Formula	Space group	Case	Method	Remark	Result	experiment
CH3N3O2Se	No. 2	-	HSE06+D3	doubtful	conduction-band effective mass 3.25 m_e	-
Ag2 Cl8 Sr1 Zr1	No. 2	-	r2SCAN+rVV10	-	mean atomic volume 26.1 Å3/atom	-
Ga5 P3 S1 Se2	No. 25	-	HSE06	-	calculated E_gap 2.35 eV	-
Hf1 O6 Sr1 Te1	No. 163	at T = 300 K	r2SCAN	-	percentage ratio of third-order to harmonic forces under classical thermal sampling 14; four-phonon share of heat-carrying phonon scattering in per cent 5; coherence contribution to lattice thermal conductivity in percent 4	-
Br8 Cu2 K1 Ru1	No. 2	-	r2SCAN+rVV10	-	conduction-band effective mass 2.30 m_e	-
delafossite silver indium oxide	-	r2SCAN-optimized structure	an optimally tuned hybrid with spin-orbit coupling	-	calculated smallest valence-to-conduction band separation at the same k-point 3.45 eV	smallest direct gap 3.0 eV (3-layer polytype, powder, diffuse reflectance)
Ba2 Cu2 Ir1 O6(01-12) surface	No. 166	outermost layer BaO, subsurface Cu	r2SCAN	-	E_surf 0.78 J m-2	-
Ga2 O7 Ti2	No. 14	-	r2SCAN	-	mass-specific isochoric heat capacity at 298 K 0.578 J/(g K)	-
Mo1 Nb5 Sb2	No. 140	-	r2SCAN	-	calculated E_gap 0.00 eV	-
Co3 Pt1 Si4 Zr2	No. 115	-	AM05	-	E_form -0.93 eV per atom	-
Ga1 S2 Se4 Y3	No. 1	(001)-plane biaxial strain: +2.4%	PET-OMat-S (machine-learned potential)	-	mean atomic volume 26.0 Å3/atom	-
Ir1 Pd2 Zn5(100) surface	No. 139	thickness t = 7.8 Å	BLYP	-	calculated E_gap 0.00 eV	-